Computed values

- AuInCl4 (space group P21/c, #14): HSE06 computed Eg (direct) 3.07 eV
- MnF3 (manganese(III) fluoride) (space group C2/c, #15): r2SCAN+U theoretical density 3.66 g/cm^3, ΔE vs. competing phases -92 meV/atom; vs measured: density 3.701 g/cm³ (monoclinic, VF3 type, powder, 291 K, X-ray diffraction)
- In4AlSb5 (space group R3m, #160): PBEsol cell volume per atom 34.4 A^3/atom
- LaCo2B2 (space group I4/mmm), +2% uniaxial strain along [001]: r2SCAN electronic density of states near the Fermi level (within about 0.2 eV) 0.419 states/eV per atom, ħω_p (directional average) 3.830 eV, free-carrier plasma energy in the ab plane 3.640 eV, c-axis Drude plasma frequency 4.185 eV, orientation-averaged ρλ product 14.45 10⁻¹⁶ Ω m², resistivity–mean free path product in the basal plane 15.78 10⁻¹⁶ Ω m²
- Eu3Pt7B2 (space group R-3m, #166): r2SCAN G 68 GPa, modulus of elasticity in tension 177 GPa
- ZrTc2 (space group Fd-3m): r2SCAN frequency of the lowest-lying optic mode at the zone centre 133 cm^-1, maximum phonon frequency ω_max at the Gamma point (no NAC) 293 cm^-1
- antifluorite lithium selenide, +2% uniaxial deformation along [111]: PBE strain energy Es 1.321 meV/atom, uniaxial stress (+ tensile, − compressive) 1.254 GPa
- K2NiF6 (potassium hexafluoronickelate(IV)) (space group Fm-3m, #225): r2SCANh computed Eg (direct) 4.04 eV, theoretical density 3.22 g/cm^3
- PbCd2I3Cl3 (space group R3, #146): r2SCAN+rVV10 theoretical density 4.87 g/cm^3, ΔE vs. competing phases 129 meV/atom, cohesive energy (E_coh) 2.51 eV atom⁻¹
- GeS (germanium monosulfide) (space group P63mc, #186): r2SCAN+D4 cell volume per atom 21.4 A^3/atom; vs measured: GeS (Pnma): volume 20.54 Å³/atom (diffraction)
- cubic strontium fluoride: PBEsol incompressibility 73 GPa; vs measured: bulk modulus 71.3 GPa (fluorite, 295 K, adiabatic, ultrasonic pulse)
- Li2C6I (space group R3m, #160): r2SCAN+rVV10, for the best-conducting or the mean polarisation lowest plasmon energy (best-conducting or mean polarization) 2.45 eV
- CaAuSb (space group P63mc, #186): r2SCAN E_f -0.92 eV atom⁻¹
- zinc-blende cadmium telluride: optB88-vdW computed energy gap 0.52 eV; vs measured: band gap 1.44 eV (cubic, direct)
- NbCu2Ir (space group P4/mmm, #123): r2SCAN incompressibility 208 GPa
- Cs2BaZrS4 (space group P-3m1), at 1 GPa: CHGNet 0.3.0 (machine-learned potential) cell volume per atom 30.5 A^3/atom
- antiperovskite Lu3AlC (space group Pm-3m, #221): r2SCAN net magnetization 0.00 Bohr magnetons per atom
- HfTaCN (space group P3m1): r2SCAN bulk resistivity at room temperature 28.9 uOhm cm
- CaAl2C2 (space group P-3m1): r2SCAN, averaged at 300 K mean hole effective mass mh* 0.79 mₑ
- MgZn2O3 (space group I-4m2, #119): WC cell volume per atom 11.9 A^3/atom
- RbSbBr4 (space group Pnna, #52): r2SCAN+rVV10 net magnetization 0.00 Bohr magnetons per atom
- Cs3Al7O12 (space group R3m, #160): r2SCAN cell volume per atom 14.4 A^3/atom
- Rb6Po2S (space group P-3m1, #164): r2SCAN+rVV10 net magnetization 0.00 Bohr magnetons per atom
- Pd3AuS4 (space group P42/m, #84): r2SCAN cell volume per atom 18.0 A^3/atom
- wurtzite magnesium selenide (space group P63mc, #186): GLLB-SC computed energy gap 5.00 eV; vs measured: MgSe (zinc blende, F-43m): band gap 4.05 eV (300 K)
- Ti4PtBi2 (space group I4/mcm, #140): r2SCAN theoretical density 9.25 g/cm^3, cohesive energy (E_coh) 4.62 eV atom⁻¹, total DOS at the Fermi energy 0.54 per eV per atom
- CuAlGeTe4 (space group I-4, #82): r2SCAN+rVV10 computed energy gap 0.34 eV
- Ag2PtBr6 (space group P-31m, #162): HSE06 computed energy gap 1.23 eV
- CdInBr3 (space group Pnma, #62): r2SCAN+rVV10 net magnetization 0.00 Bohr magnetons per atom
- LiMgInO3 (space group Imm2, #44): HSE06 cell volume per atom 10.2 A^3/atom
- LiBaYTe3 (space group Cmcm, #63): r2SCAN theoretical density 5.22 g/cm^3, ΔE vs. competing phases -15 meV/atom, cohesive energy (E_coh) 4.17 eV atom⁻¹
- UZr2 (space group P-6m2, #187): r2SCAN theoretical density 10.10 g/cm^3, ΔE vs. competing phases 155 meV/atom, cohesive energy (E_coh) 5.46 eV atom⁻¹, total DOS at the Fermi energy 1.24 per eV per atom; vs measured: UZr2 (P6/mmm): density 10.3 g/cm³